Simulation summary

Crystal; Symmetry; Case; Functional; Remark; Result; experiment
Cs2URe3O12; R-3m; -; r2SCAN+U; -; "E above hull 96 meV/atom; DOS(EF) 0.33 per eV per atom; bare Sommerfeld coefficient 14.0 mJ/(mol K²); mass per unit volume 7.31 g/cm³; density of states at the Fermi energy including spin-orbit interaction 0.36 per eV per atom"; -
Sc8SiTe3; Pm; -; r2SCAN; -; "E above hull 0.0 meV/atom; energy of cohesion 4.53 eV/atom; DOS(EF) 0.57 per eV per atom; bare Sommerfeld coefficient 16.1 mJ/(mol K²); mass per unit volume 4.62 g/cm³; spin-orbit-corrected formation energy per atom -0.881 eV/atom"; -
Ag2FeSnS4; I-42m; -; r2SCAN; -; "vibrational contribution to the entropy at 50 K 53.6 J/(mol K); vibrational contribution to the entropy at 100 K 118.4 J/(mol K); vibrational contribution to the entropy at 200 K 220.0 J/(mol K); vibrational contribution to the entropy at 298 K 290.4 J/(mol K); vibrational contribution to the entropy at 600 K 424.0 J/(mol K); vibrational contribution to the entropy at 1000 K 524.8 J/(mol K)"; standard entropy 273 J/(mol K) (powder, 298 K, slope of solid-state EMF at 450-514 K)
PdLa8Ge2; C2/m, no. 12; -; r2SCAN; -; "E above hull 78 meV/atom; energy of cohesion 4.44 eV/atom; DOS(EF) 0.95 per eV per atom; bare Sommerfeld coefficient 24.6 mJ/(mol K²); mass per unit volume 6.66 g/cm³"; -
Zn2TiGe; P4/mmm, no. 123; on the lattice of HfZn2Ge; PBEsol+DMFT; -; Sommerfeld constant 4.436 mJ/(mol K²); -
AuZr3S; Cmcm, no. 63; -; r2SCAN; -; "E above hull 0.0 meV/atom; energy of cohesion 5.71 eV/atom; DOS(EF) 0.86 per eV per atom; bare Sommerfeld coefficient 10.15 mJ/(mol K²); mass per unit volume 8.28 g/cm³; spin-orbit-corrected formation energy per atom -1.039 eV/atom"; -
Ba2BiCuS5; Cmc21; -; r2SCAN+rVV10; -; "E above hull 102 meV/atom; energy of cohesion 4.17 eV/atom; DOS(EF) 0.40 per eV per atom; bare Sommerfeld coefficient 8.46 mJ/(mol K²); mass per unit volume 5.02 g/cm³; spin-orbit-corrected formation energy per atom -1.183 eV/atom"; -
Y8Ge5P; I-4, no. 82; -; r2SCAN; -; "E above hull 34 meV/atom; energy of cohesion 5.07 eV/atom; DOS(EF) 0.76 per eV per atom; bare Sommerfeld coefficient 25.1 mJ/(mol K²); mass per unit volume 5.40 g/cm³"; -
LiZrPdAl; P42/mmc; -; PBEsol+DMFT; -; Sommerfeld constant 4.432 mJ/(mol K²); -
ZnMg3Se4; I-42m, no. 121; -; r2SCAN, harmonic, at constant volume; -; harmonic vibrational heat capacity at 298 K calculated with r2SCAN 184.8 J/(mol K); -
Co4Mn3Ge6; Cmm2, no. 35; -; r2SCAN; -; "E above hull 118 meV/atom; energy of cohesion 4.07 eV/atom; DOS(EF) 0.28 per eV per atom; bare Sommerfeld coefficient 8.6 mJ/(mol K²); mass per unit volume 8.06 g/cm³"; -
Mo2Si; I4/mcm, no. 140; +5.4% shear strain between [100] and [001]; PBEsol+DMFT; -; Sommerfeld constant 6.297 mJ/(mol K²); -
CoIrZr2; R-3m, no. 166; +2.25% shear strain between [110] and [001]; PBEsol+DMFT; -; Sommerfeld constant 17.492 mJ/(mol K²); -
CuFe4Zr5; P4/mmm, no. 123; -; r2SCAN; -; "E above hull 105 meV/atom; energy of cohesion 5.15 eV/atom; DOS(EF) 0.77 per eV per atom; bare Sommerfeld coefficient 18.2 mJ/(mol K²); mass per unit volume 7.36 g/cm³"; -
TaTi8; I4/mmm, no. 139; -; PBEsol+DMFT; -; Sommerfeld constant 42.939 mJ/(mol K²); -
Zn4Ti3; P63/m, no. 176; -; r2SCAN; -; "E above hull 108 meV/atom; energy of cohesion 3.02 eV/atom; DOS(EF) 0.54 per eV per atom; bare Sommerfeld coefficient 8.89 mJ/(mol K²); mass per unit volume 6.24 g/cm³"; -
Nb2CoSrN4; Cmcm, no. 63; -; r2SCAN; -; "E above hull 47 meV/atom; energy of cohesion 5.79 eV/atom; DOS(EF) 0.11 per eV per atom; bare Sommerfeld coefficient 2.08 mJ/(mol K²); mass per unit volume 6.87 g/cm³"; -
Co0.49B0.26Fe0.25 amorphous alloy; -; -; r2SCAN; a learned potential made the glass; "vibrational entropy S_vib at 300 K 2.84 k_B per atom; vibrational zero-point energy 52.5 meV/atom"; -
Ag3GeS4; Pmn21; -; r2SCAN; -; "E above hull 33 meV/atom; energy of cohesion 3.26 eV/atom; DOS(EF) 0.72 per eV per atom; bare Sommerfeld coefficient 13.52 mJ/(mol K²); mass per unit volume 4.88 g/cm³"; -
Ir2KO2Cl6; Immm, no. 71; -; r2SCAN+rVV10; -; "E above hull 23 meV/atom; energy of cohesion 3.72 eV/atom; DOS(EF) 0.19 per eV per atom; bare Sommerfeld coefficient 4.8 mJ/(mol K²); mass per unit volume 4.80 g/cm³; spin-orbit-corrected formation energy per atom -1.040 eV/atom"; -
Cu11Sb3 co-doped with Zn (4 of 22 Cu sites) and In (2 of 6 Sb sites); -; -; r2SCAN; -; "excess volume relative to the pure elements -9.39 %; formation enthalpy 0.0362 eV/atom; formation energy relative to competing phases 0.1027 eV/atom"; -
Al2Fe3Mn; Cmmm, no. 65; at 8 GPa; PBEsol+DMFT; -; Sommerfeld constant 64.20 mJ/(mol K²); -
Ba6Se5; C2/m, no. 12; -; r2SCAN+rVV10; -; "E above hull 34 meV/atom; energy of cohesion 4.59 eV/atom; DOS(EF) 0.40 per eV per atom; bare Sommerfeld coefficient 10.3 mJ/(mol K²); mass per unit volume 4.73 g/cm³"; -
CrEuF5; P21/c, no. 14; -; r2SCAN+U; -; "E above hull 33 meV/atom; DOS(EF) 0.68 per eV per atom; bare Sommerfeld coefficient 11.27 mJ/(mol K²); mass per unit volume 4.64 g/cm³"; -